Computed values

HfGa$_{7}$ [Fm-3m] was studied in r²SCAN, where its shortest Ga–Ga distance equals 2.91 Å and its d$_{NN}$(Hf–Ga) equals 2.91 Å.
Sr$_{3}$GeSe$_{4}$ [Pmn2$_{1}$] was studied in r2SCAN+rVV10, where its P$_{sp}$ equals 14.5 μC cm⁻², its barrier height for polarisation switching, upper bound equals 18.5 meV atom⁻¹, its upper bound on the polar well depth equals 18.5 meV atom⁻¹, its upper limit on the intrinsic ferroelectric switching field E$_{sw}$ equals 12.1 MV/cm and its E$_{nonpolar}$ − E$_{polar}$ equals 18.5 meV atom⁻¹.
C$_{7}$H$_{9}$N [C2/c] (at 1.5 GPa) was studied in HSE06+D3, where its calculated smallest direct gap equals 4.899 eV.
Within r²SCAN, Sr2CaUO6 [P21/c] is found to have an E$_{form}$ of -3.39 eV atom⁻¹.
Rh7In [Fm-3m] was studied in r²SCAN, where its ω$_{p}$ equals 7.20 eV, its root-mean-square Fermi velocity equals 5.36 ×10⁵ m/s and its product of resistivity and mean free path equals 5.35 ×10⁻¹⁶ Ω m².
Within r2SCAN shifted to the HSE06 gap, Cu$_{2}$In$_{2}$SiS$_{6}$ [Cc] is found to have a refractive index n along [010] at λ = 589 nm of 2.84, a refractive index along the a axis at 589 nm of 2.85 and a refractive index at 589 nm normal to the ab plane of 2.86.
Within HSE, FeSnSbO$_{6}$ [P4$_{2}$nm] is found to have a calculated E$_{gap}$ of 3.61 eV.
NiPtZn2 [Fm-3m] was studied in r²SCAN, where its mean Bader effective charge Q$_{B}$ of Ni equals 0.02 e, its mean Bader effective charge Q$_{B}$ of Pt equals -1.02 e and its mean Bader effective charge Q$_{B}$ of Zn equals 0.50 e.
When Bi2Se3 (R-3m) is measured, the highest zone-centre phonon is 174.5 cm⁻¹ (single crystal, Raman scattering). Within r2SCAN+D3(BJ), dibismuth triselenide [P-3m1] (remark: without LO-TO splitting) is found to have a maximum zone-center phonon frequency (no LO-TO splitting) of 185 1/cm.
HfZr3C2Se2 [P3m1] was studied in r²SCAN, where its zz component of the Hf electric-field-gradient tensor in its principal axis system equals 5.43 ×10²¹ V/m², its asymmetry parameter η of the Hf EFG tensor equals 0.00, its absolute value of the nuclear quadrupole coupling constant of hafnium equals 443 MHz and its highest NQR transition frequency for Hf equals 94.9 MHz.
Within r2SCAN+rVV10, tetragonal IrO$_{2}$(110)/orthorhombic PtO$_{2}$(110) is found to have a shortest distance across the interface of 1.97 Å and a potential step due to the interface dipole of -0.96 eV.
Within LDA, the MnAgZn(100) surface [P4/nmm] (6.9 Å film) (remark: doubtful) is found to have a work function Φ of 3.81 eV.
Within r²SCAN, La2Ni3ZnSn4 [P-4m2] is found to have an intensity reflection coefficient at 450 nm of 44 %, an intensity reflection coefficient at 550 nm of 46 %, an intensity reflection coefficient at 633 nm of 46 % and an intensity reflection coefficient at 650 nm of 46 %.
AgMnSe$_{2}$ [P-3m1] was studied in r2SCAN+SOC, where its magnetocrystalline anisotropy K equals -0.87 MJ/m³, its magnetic anisotropy ΔE equals -0.44 meV per magnetic atom and its spin magnetisation equals 0.57 T.
La$_{2}$Au$_{3}$In [Fmmm] was studied in r²SCAN, where its average Bader volume of La equals 22.2 Å^3, its average Bader volume of Au equals 27.0 Å^3 and its average Bader volume of In equals 23.7 Å^3.
A neutral Ba-on-Y antisite (Ba$_{Y}$) in BaYCu$_{2}$Ge$_{2}$ [P-3m1] (24-atom cell, from the pure elements) was studied in HSE (remark: doubtful: it includes the strain energy of another functional's geometry), where its formation energy E$_{f}$ equals 3.00 eV.
Y$_{3}$GeSe$_{2}$ [Immm] was studied in derived from r2SCAN and from the RPA on formation and cohesion (on r2SCAN's orbitals), where its shift in formation energy E$_{f}$ on going from DFT to RPA equals 0.03 eV atom⁻¹.
CuGaTiSe$_{3}$ [Cmcm] was studied in r²SCAN, where its imaginary part of the dielectric constant due to interband transitions at 0.5 eV equals 14, its imaginary part of the dielectric constant due to interband transitions at 0.75 eV equals 13, its imaginary part of the dielectric constant due to interband transitions at 1 eV equals 12, its imaginary part of the dielectric constant due to interband transitions at 1.25 eV equals 19, its imaginary part of the dielectric constant due to interband transitions at 1.5 eV equals 18 and its imaginary part of the dielectric constant due to interband transitions at 2 eV equals 14.
Within r²SCAN, BaAu$_{4}$In$_{6}$ [P-6m2] is found to have a volume-specific absorption cross-section σ$_{abs}$/V of a small sphere in H₂O (400–700 nm) of 14 μm²/μm³ and a volume-specific absorption cross-section σ$_{abs}$/V of a small sphere in H₂O (700–1350 nm) of 2.8 μm²/μm³.
Ag$_{2}$CdGeTe$_{3}$Se [Cm] (at 300 K) was studied in r2SCAN+rVV10, where its force from third-order IFCs as % of that from second-order IFCs at classical thermal displacements equals 24, its percentage contribution of four-phonon processes to the scattering of heat-carrying phonons equals 28 and its percentage of κ$_{lat}$ carried by phonon coherences equals 19.
NbVS$_{4}$ [Cmm2] was studied in r2SCAN+rVV10, where its magnetic moment per atom equals 0.00 Bohr magnetons per atom.
magnesium cobaltite [P4$_{1}$22] was studied in Boltzmann equation in r2SCAN (remark: without scattering by spins), where its κ$_{L}$,max/κ$_{L}$,min at 300 K (r2SCAN, BTE) equals 1.05, its smallest eigenvalue of the κ$_{L}$ tensor at 300 K (r2SCAN-BTE) equals 30.35 W/m-K and its average κ$_{L}$ at 300 K (BTE, r2SCAN) equals 30.90 W/m-K.
Within r²SCAN, TiCu$_{5}$ [Cmmm] (on the lattice of TiPt5) is found to have a min. optical phonon freq. at Γ (imag. as negative) of 77.62 1/cm.
MgSn [C2/m] was studied in r²SCAN, where its zz component of the Mg electric-field-gradient tensor in its principal axis system equals -0.36 ×10²¹ V/m², its asymmetry parameter η of the Mg EFG tensor equals 0.88, its absolute value of the nuclear quadrupole coupling constant of magnesium equals 1.72 MHz, its highest NQR transition frequency for Mg equals 0.466 MHz, its zz component of the Sn electric-field-gradient tensor in its principal axis system equals -13.5 ×10²¹ V/m² and its asymmetry parameter η of the Sn EFG tensor equals 0.50.